Calculated properties

Crystal	Symmetry	Case	Method	Result	experimental value
SrCaCr2O8	I-4m2	-	r2SCAN meta-GGA	max. thickness-shear k² 0.7 %; maximum clamped-film piezoelectric constant e31,f 0.16 C/m²; largest energy harvesting figure of merit e31,f²/ε 0.36 GPa	-
RuAl₇	P2/m	-	optB88-vdW	DOS within ~0.2 eV of EF 0.387 states/eV per atom	-
HfTiAl6	P-6m2	-	DFT (PBEsol)	DOS within ~0.2 eV of EF 0.572 states/eV per atom; G_Hill 65.12 GPa; Hill-averaged Young's modulus 162.8 GPa; C11 202.7 GPa; C12 65.31 GPa; C13 69.74 GPa	-
Cd₄PbS₃Te₂	R3m	-	r2SCAN meta-GGA	mh* (harmonic average over directions) 0.335 mₑ	-
PdNi6	R-3m	-	MEAM (force field)	bulk elastic modulus 188 GPa	-
Mg(BF4)F	C2/c	-	r2SCAN meta-GGA	average electron effective mass 0.62 mₑ	-
InI	Cmcm	holes	r²SCAN with spin–orbit coupling	Seebeck coefficient S at T = 600 K and doping concentration 1e+18 cm⁻³ 525 μV K⁻¹; Seebeck coefficient S at T = 600 K and doping concentration 1e+19 cm⁻³ 330 μV K⁻¹; Seebeck coefficient S at T = 600 K and doping concentration 1e+20 cm⁻³ 160 μV K⁻¹; Seebeck coefficient S at T = 600 K and doping concentration 1e+21 cm⁻³ 50 μV K⁻¹	-
Ag₂SnSe₂S	Cmc2₁	point defect V_Ag, under the most favorable growth conditions for the defect	r²SCAN+rVV10 with HSE06 band edges	energy of defect formation with the Fermi level at the gap centre 0.47 eV	-
Ag2ZnSiS4	Pc	-	r2SCAN meta-GGA	constant-volume specific heat capacity at 298 K 0.405 J/g·K	-
CsBa₂YI₈	P2/m	-	r²SCAN+rVV10	energy above the ground-state hull 109 meV/atom; E_coh per atom 3.56 eV/atom; crystal density 4.11 g/cc; formation energy with SOC -1.775 eV/atom	-
V₂Rh₃In	P4/mmm	-	r2SCAN meta-GGA	log-log slope of magnetic moment versus volume 2.08; bulk modulus −V(∂P/∂V) 203 GPa	-
K₆Na₃GaP₄	P6₃/mmc	-	r²SCAN+rVV10	occupied P 3p band center relative to the valence band maximum -0.89 eV	-
Tb₂OS₂	P2₁/c	calculated at 300 K	r2SCAN meta-GGA	frequency ω at which the normalized cumulative κL reaches 50% 44 cm-1; frequency ω at which the normalized cumulative κL reaches 90% 131 cm-1	-
Ag₂Ta₂O₇	Fd-3m	-	r2SCAN meta-GGA	saturation magnetic polarisation Js 0.16 T; spin polarization of the density of states at the Fermi level -54 %	-
CrNpCl₆	C2/m	-	r²SCAN+U+rVV10 shifted to the HSE06 gap	zero-frequency electronic refractive index 2.55; ε_inf 6.49; long-wavelength birefringence 1.525; birefringence (λ = 589 nm) 1.968; direct-transition absorption onset at α = 1 × 10⁴ cm⁻¹ 1.32 eV; theoretical onset–gap separation (E_onset − E_gap) 0.00 eV	-
ScMoSi	Pnma	-	r2SCAN meta-GGA	real relative permittivity (n² − k²) at 633 nm 6.8; Im(ε) at 633 nm 25	-
Ca(111)/diamond-structured C(110) interface	-	-	r²SCAN+rVV10 with HSE06 band edges	electron injection barrier 3.98 eV	-
YTa3O9	P21/m	-	r2SCAN meta-GGA	first-order pressure coefficient of the electronic gap 25.4 meV/GPa; theoretical bandgap volume deformation potential αV -3.78 eV; theoretical logarithmic volume derivative of the minimum direct bandgap -2.19 eV; bulk modulus −V(∂P/∂V) 149 GPa	-
pyrochlore yttrium digermanate	-	-	HSE06 hybrid DFT	theoretical band gap 5.19 eV	-
K₂MgO₂	Ibam	-	r2SCAN meta-GGA	mean atomic volume 16.8 Å3/atom	-
CuIn5S8	F-43m	-	r2SCAN meta-GGA	wavenumber of the highest-lying longitudinal polar phonon 327 cm-1	-
Cu2Sb-type dimanganese antimonide	-	-	PBE0	spin moment at the Mn site 4.58 μ_B	ordered moment = 2.13 μB (Cu2Sb type, for Mn, site M(I))
tantalum disilicide (TaSi₂)	P3₂12	point defect Lu_Ta, 1 of 9 replaced	HSE06 hybrid DFT	substitutional energy 1.08 eV	-
Ce₃Ru₄Al₁₂	P6₃/mmc	-	r2SCAN meta-GGA	Ce 5d orbital occupancy per atom 2.6; centroid of the occupied Ce 5d PDOS (EF = 0) -2.47 eV; Ce 4f orbital occupancy per atom 1.0; centroid of the occupied Ce 4f PDOS (EF = 0) -0.64 eV; Ru 4d orbital occupancy per atom 7.6; centroid of the occupied Ru 4d PDOS (EF = 0) -2.38 eV	-
silicon(IV) selenide (SiSe₂)	P6₃22	-	HSE06 hybrid DFT	mean atomic volume 33.8 Å3/atom	SiSe2 (Ibam): volume = 28.25 Å³/atom (diffraction)
Li₂SnSe₃(11-1)	Cc	terminated by 2 Se over 2 Li, from the bulk band edges	HSE06 hybrid DFT	valence band maximum below the vacuum level 6.36 eV	-
Tl₄Au₆S₅	P31m	-	r²SCAN+rVV10	energy above the ground-state hull 67 meV/atom; E_coh per atom 3.40 eV/atom; crystal density 9.36 g/cc; formation energy with SOC -0.170 eV/atom	-
hafnium silicon telluride (HfSiTe)	P4/nmm	-	HSE06 with spin–orbit coupling	Seebeck tensor component Saa at 600 K without doping -3 μV K⁻¹; undoped c-axis Seebeck coefficient at 300 K -10 μV K⁻¹; undoped c-axis Seebeck coefficient at 600 K -18 μV K⁻¹; undoped c-axis Seebeck coefficient at 900 K -22 μV K⁻¹	-
Ca₂Au₂In₃Al	Cm	-	r2SCAN meta-GGA	shear modulus 38.3 GPa; Young's modulus E 96.6 GPa; Poisson's ratio ν 0.26; crystal density 7.75 g/cc; bulk modulus −V(∂P/∂V) 66.6 GPa; universal elastic anisotropy (AU) 0.44	-
Hf₅TaC₄N₂	P-3m1	-	r²SCAN+D3(BJ)-ATM	DOS within ~0.4 eV of EF 0.177 states/eV per atom	-
HfNb₂N	P4/nmm	-	r2SCAN meta-GGA	elastic stiffness constant C11 285 GPa; elastic stiffness constant C12 158 GPa; elastic stiffness constant C13 162 GPa; elastic stiffness constant C33 320 GPa; elastic stiffness constant C44 46.7 GPa; elastic stiffness constant C66 87.1 GPa	-
Cs₂ThI₄Br₂	C2/m	-	HSE06 hybrid DFT	theoretical direct band gap 4.09 eV; theoretical band gap with SOC 3.95 eV; theoretical minimum direct band gap with spin-orbit coupling 3.95 eV	-